Computed values

Compound, Symmetry, Case, Theory, Remark, Result, experiment
gallosilicate sodalite Na4Ga3Si3O12Cl, -, -, r2SCAN, -, Raman shift Δν̃ of the most intense peak 479 cm⁻¹; integrated intensity of the strongest Raman line as a percentage of the total 61; Raman efficiency (strongest line) 43 ×10⁻⁹ per cm per sr; Raman efficiency summed over all modes 70 ×10⁻⁹ per cm per sr; mean ε_∞ 2.34, -
GaRuO4, P2/c, -, r2SCAN, -, formation energy per atom -1.45 eV per atom, -
Ca2NiCuP2, P-6m2, -, r2SCAN, -, unsigned quadrupole coupling constant (QCC) of Cu 53.3 MHz; position of the highest-frequency peak in the copper NQR spectrum 26.7 MHz, -
CaCu5In, R-3m, -, r2SCAN, -, elastic stiffness constant C11 142 GPa; elastic stiffness constant C12 80.5 GPa; elastic stiffness constant C13 65.1 GPa; elastic stiffness constant C33 175 GPa; elastic stiffness constant C44 34.8 GPa; elastic stiffness constant C14 -2.7 GPa, -
Ba2FeAs2O6, C2/m, -, r2SCAN+U, -, cell volume per atom 18.1 Å3/atom, -
Ta6IrSb, Pm-3, -, r2SCAN, -, elastic stiffness constant C11 414 GPa; elastic stiffness constant C12 128 GPa; elastic stiffness constant C44 76.6 GPa, -
Ca3Ag2Sn2As4, P-3m1, (0001)-plane biaxial strain: +0.5%, rev-vdW-DF2, -, cell volume per atom 25.3 Å3/atom, -
HgCr2O4, I41/amd, -, PBE0, -, calculated largest eigenvalue gap in the neighborhood of the Fermi level 3.552 eV; calculated E_LUMO − E_HOMO 3.552 eV; highest spin moment of any atom 2.483 μ_B, "HgCr2O4 (Fd-3m): ordered moment = 1.74 μB (for Cr, assuming a single magnetic phase, at a low temperature, by neutron diffraction, on a polycrystal)"
MgIrAs2Se6, P21, -, r2SCAN+rVV10, -, calculated band-gap energy 0.89 eV, -
amorphous HfSiO4, -, "S on O's site, mean over sites, Fermi level at the valence band's top, against orthorhombic S8 and O2 molecules", r2SCAN, the same calculation in HSE06 failed its lab check; a learned potential made the glass, E_form for charge state +2 1.71 eV; E_form for charge state +1 3.18 eV; E_form for charge state 0 3.76 eV; E_form for charge state -1 8.43 eV, -
RbNaPH, P3m1, -, r2SCAN+rVV10, -, hull distance 6 meV per atom; cohesion energy 2.39 eV per atom; density 2.39 g cm⁻³, -
SmBiNi2O6, R3, -, r2SCAN+U, 4f levels left out, hull distance 41 meV per atom; density 7.86 g cm⁻³; total magnetic moment μ_tot excluding 4f electrons 0.00 μB per formula unit; ΔH_f (incl. SOC) -1.779 eV per atom, -
HfCo4Ni, F-43m, -, r2SCAN, -, interband imaginary permittivity ε″ at 0.5 eV 84; interband imaginary permittivity ε″ at 0.75 eV 62; interband imaginary permittivity ε″ at 1 eV 73; interband imaginary permittivity ε″ at 1.25 eV 45; interband imaginary permittivity ε″ at 1.5 eV 29; interband imaginary permittivity ε″ at 2 eV 23, -
Na3Cr3TiO8, R-3m, -, r2SCAN+U, -, shortest Ti–O bond length 1.96 Å; shortest Cr–O bond length 2.01 Å; shortest Na–O bond length 2.37 Å, -
Zr3Hg, Pm-3n, -, PBEsol + spin-orbit coupling, -, free-carrier plasma frequency 3.6 eV; Fermi-surface rms of the electron group velocity 0.39 ×10⁶ m/s; electron–phonon coupling-weighted log-average phonon energy ħω_log 15 meV; λ-weighted rms phonon frequency √⟨ω²⟩ 17 meV; λ⟨ω²⟩ 85 meV²; λ-weighted median phonon energy 16 meV, -
MgPd3O6, Cmmm, -, r2SCAN, -, valence-band separation E_v1 − E_v2 0.97 eV, -